Calculations on LaIr3Pd2 (space group P6/mmm) with r2SCAN meta-GGA yield an energy above hull of 56 meV/atom, a cohesive energy of 6.02 eV/atom, a states at Fermi level of 0.77 per eV per atom, an unenhanced Sommerfeld coefficient of 10.92 mJ/(mol K²), a density of 14.4 g/cm³ and a formation energy with spin-orbit coupling of -0.451 eV/atom.
With PBEsol with the coupling to phonons, we obtain for B1 ScS a Sommerfeld coefficient γ of 4.05 mJ/(mol K²). In experiments on it, the Sommerfeld coefficient is 5.16 mJ/(mol K²) (below 9 K, from the specific heat, on a polycrystal).